trigonal SnPt₂S₃Se₃ (P3m1, trigonal) by v2-sregTM => hole eff. mass (directional harmonic avg.) 1.251 mₑ
monoclinic AlTaS₄ (P2/m, monoclinic) by r2SCAN+rVV10 => cell volume per atom 20.4 Å³/atom
orthorhombic Pb₂O₃ (Pnma, orthorhombic) by DFT-HSE06 => ε∞ 6.93, refractive index n 2.63, double refraction 0.015, sub-bandgap reflectance 0.202, electronic dipole polarizability 11.9 Å³ per formula unit
Sc4Ga2O (I4/mmm) by DFT-PBEsol => cell volume per atom 18.0 Å³/atom
monoclinic IrNi₃Ge₂Si₂ (Pm, monoclinic) by WC => average DOS within approximately ±0.2 eV of the Fermi level 0.290 states/eV per atom
rhombohedral GaGe₂As (R3m, rhombohedral), temperature: 300 by Boltzmann equation in r2SCAN+rVV10 => r²SCAN+rVV10 κl,avg at T = 300 K 39.6 W m-1 K-1, lowest directional κL at 300 K (r2SCAN, phonon BTE) 36.43 W m-1 K-1, κL,max/κL,min at 300 K (r2SCAN, BTE) 1.13, mean fractional phonon linewidth at T = 300 K from r²SCAN Boltzmann transport calculations 0.50 %, Wigner coherence term as a fraction of the total lattice thermal conductivity at 300 K (r2SCAN, Boltzmann transport) 0.79 %
tetragonal TiAl (001)/cubic BaSe (100) stack, coincidence cell 2 by r2SCAN+rVV10 with HSE06 band edges (remark: this method failed a lab check: a barrier's change between two metals on one substrate) => n-type Schottky barrier height 0.00849 eV, p-type Schottky barrier height 2.66 eV
σ-Ni₂P₂O₇ (P2₁/c, monoclinic) by r2SCAN+U => effective hole mass along a direction 13° from the a axis 5.1 mₑ, hole effective mass at 13 degrees from the direction perpendicular to the ab plane 12 mₑ, hole effective mass along b 20 mₑ
tetragonal La₂Ir₄GeAs₃ (P4̄m2, tetragonal) by DFT-r2SCAN (remark: metallic, and in good metals electrons carry most of the heat) => K/G 2.61, longitudinal acoustic velocity 4.55 km s⁻¹, transverse acoustic velocity 2.29 km s⁻¹, Debye-averaged speed of sound 2.57 km s⁻¹, TD 288 K, κph,min 0.72 W m-1 K-1
La4AgZn (P4/mmm) by DFT-r2SCAN => hyperbolic bandwidth 0.00 eV, mean interband ε″ (800–2500 nm) 37
orthorhombic ZrGeSe₃S (Cmc2₁, orthorhombic) by HSE06+SOC => a-axis electrical conductivity per relaxation time σ/τ of the undoped material at 600 K 4.2e-05 ×10¹⁸ per Ω m s, a-axis electrical conductivity per relaxation time σ/τ of the undoped material at 900 K 0.0047 ×10¹⁸ per Ω m s, intrinsic electrical conductivity in the b direction divided by the relaxation time at 600 K 1.7e-05 ×10¹⁸ per Ω m s, intrinsic electrical conductivity in the b direction divided by the relaxation time at 900 K 0.0015 ×10¹⁸ per Ω m s, c-axis electrical conductivity per relaxation time σ/τ of the undoped material at 600 K 3.6e-05 ×10¹⁸ per Ω m s, c-axis electrical conductivity per relaxation time σ/τ of the undoped material at 900 K 0.0035 ×10¹⁸ per Ω m s
AlB2-type ZrB2 (P6/mmm), at 300 K by DFT-r2SCAN (remark: metallic, and in good metals electrons carry most of the heat; the lattice part leaves out scattering by electrons, so may be too high) => electron thermal conductivity ke at 300 K (WF law) 140 W m-1 K-1, κph ∥ a 94 W m-1 K-1, lattice thermal conductivity κl in the b direction 94 W m-1 K-1, LTC along the c-axis 83 W m-1 K-1 [measured: thermal conductivity 140 W/(m K) (single crystal, in the basal plane, 298 K), thermal conductivity 98 W/(m K) (single crystal, along c, 298 K)]
orthorhombic SnSe (Pnma, orthorhombic), In_{Sn}, in the growth that favours it most by r2SCAN+rVV10 with HSE06 band edges (remark: further charges may be stable) => formation energy in the 0 charge state with the Fermi level at the valence band maximum 0.81 eV, formation energy in the -1 charge state with the Fermi level at the valence band maximum 0.99 eV
La2RuAg (Fm-3m) by DFT-r2SCAN => Ag 4d PDOS per atom integrated over occupied states 9.7, centroid of the occupied Ag 4d PDOS (EF = 0) -5.43 eV
scheelite-type CaMoO₄ by r2SCAN0 => εs 10.3 [measured: static permittivity 10.79 (scheelite, tetragonal, ceramic, microwave dielectric measurement)]
rhombohedral SiP (R3m, rhombohedral), on the lattice of GeP by r2SCAN+rVV10 => minimum optical phonon frequency ω_min at the Γ point (imaginary modes negative) 109.9 cm-1
diamond-cubic Si, Ge interstitial migration, q=+2 by RPA+ on HSE06's orbitals (remark: In r2SCAN, at the highest saddle, a mostly empty level lies below the host's valence edge, so the defect may not quite hold this charge there; In earlier runs, with structures that HSE06 relaxed itself, its barrier was 1.39 eV, so r2SCAN's may not suit this or the later methods; The program warned of gap_may_close) => migration energy for three-dimensional diffusion 1.41 eV
tetragonal ZrPtCu₂ (P4/mmm, tetragonal) by OFR2 => cell volume per atom 15.1 Å³/atom
tetragonal BaIn₂Te₄ (I422, tetragonal) by MACE-MPA-0 (machine-learned potential) => formation enthalpy -0.80 eV/atom
SrNi2 (C2/m) by DFT-r2SCAN => formation enthalpy 0.07 eV/atom
M-fergusonite LuNbO₄ by DD-RSH-CAM with spin-orbit coupling => calculated DD-RSH-CAM Eg(min. direct) − Eg(fundamental) 0.11 eV
monoclinic W₂MoS₃Se₃ (Cm, monoclinic) by PET-OMAD-S+D3(BJ) (machine-learned potential) => Hill shear modulus 49.34 GPa, Young's modulus (Voigt–Reuss–Hill average) 122.1 GPa, ν (Hill average) 0.237
hexagonal Y₃RhIrPtZn₃ (P6̄, hexagonal) by DFT-r2SCAN => electric field gradient Vzz at Y 3.02 ×10²¹ V/m², η of the EFG at Y 0.73, electric field gradient Vzz at Rh -1.10 ×10²¹ V/m², η of the EFG at Rh 0.00, electric field gradient Vzz at Zn -2.22 ×10²¹ V/m², η of the EFG at Zn 0.58
tetragonal AgV₂Te₄ (I4₁/amd, tetragonal) by r2SCAN+rVV10 => μ_0M_s 0.23 T, degree of spin polarisation at the Fermi energy 51 %